Simulation summary

Calculations on CaSnF6 (No. 148) with a hybrid's calculation of manganese's light (HSE06 ΔSCF on r²SCAN+U's structure, scaled to measurement) yield a luminescence energy of divalent manganese of 2.35 eV.
Calculations on MgAl2O4 (P21/m) (temperature: 300, mass of: Mg, mass: 6.0) with Boltzmann equation in r²SCAN, with Mg's mass set to 6 yield a relative coherence contribution to the lattice thermal conductivity at 300 K (BTE, r2SCAN, one element's mass changed) of 9.79 %, a Γ_4ph/Γ_total of heat-carrying phonons at 300 K (r2SCAN, BTE, mass of one element changed) of 13.0 %, a phonon MFP at 50% κL accumulation at 300 K from the r2SCAN BTE with the atomic mass of one element modified of 62.9 nm, a κL along a at 300 K (BTE, r2SCAN, one element's mass modified) of 13.86 W/(m·K), a b-axis lattice thermal conductivity at 300 K (BTE, r2SCAN) with the atomic mass of one element changed of 10.40 W/(m·K) and a κph ∥ c (300 K, phonon BTE, DFT-r2SCAN, modified mass for one element) of 6.39 W/(m·K).